Simulation summary

formula  space group  theory  result  experiment
orthorhombic Cs2AuOBr  No. 20  HSE06  computed Eg^dir 2.80 eV  -
Rb2Pd3S4  P6222  HSEsol  computed Eg^dir 2.44 eV; density ρ 4.70 g/cm³; formation energy with respect to competing phases -69 meV/atom  -
KVF6  R-3  HSE06  computed Eg^dir 5.11 eV  -
triclinic SbAsTe3  No. 1  HSE06+D3  computed Eg^dir 0.34 eV; density ρ 6.44 g/cm³; formation energy with respect to competing phases 83 meV/atom  -
orthorhombic Ga3SbP2  No. 44  HSE06  computed Eg^dir 1.43 eV; density ρ 4.74 g/cm³; formation energy with respect to competing phases 48 meV/atom  Ga3SbP2 (alloy, F-43m): band gap = 1.65 eV (film)
trigonal HfTi2O6  No. 162  r²SCANh  computed Eg^dir 4.26 eV; density ρ 6.28 g/cm³; formation energy with respect to competing phases 37 meV/atom  -
monoclinic Lu2BiO3F3  No. 8  HSE06  computed Eg^dir 5.34 eV; density ρ 9.01 g/cm³  -
rhombohedral Sr2H2(BH4)I  No. 160  HSE06  computed Eg^dir 4.74 eV  -